First-principles data

- HfTiNb<sub>2</sub> in F-43m, #216: r2SCAN saturation magnetic polarisation J<sub>s</sub> 0.23 T, spin polarization at E<sub>F</sub> 32 %
- hexagonal dysprosia: r2SCAN elastic shear modulus 54.6 GPa, elastic modulus 147 GPa, Poisson's ratio 0.34, density 9.21 g/cm3, incompressibility K 152 GPa, universal anisotropic index 4.8; vs lab value: Dy2O3 (Ia-3): shear modulus = 65 GPa (ceramic, 298 K, extrapolated to zero porosity), Young's modulus = 169.1 GPa (polycrystal, sonic resonance), density = 8.16 g/cm³, bulk modulus = 150 GPa (293 K); Dy2O3 (Mn2O3 type, Ia-3): Poisson's ratio = 0.313 (polycrystal, 298 K, resonance)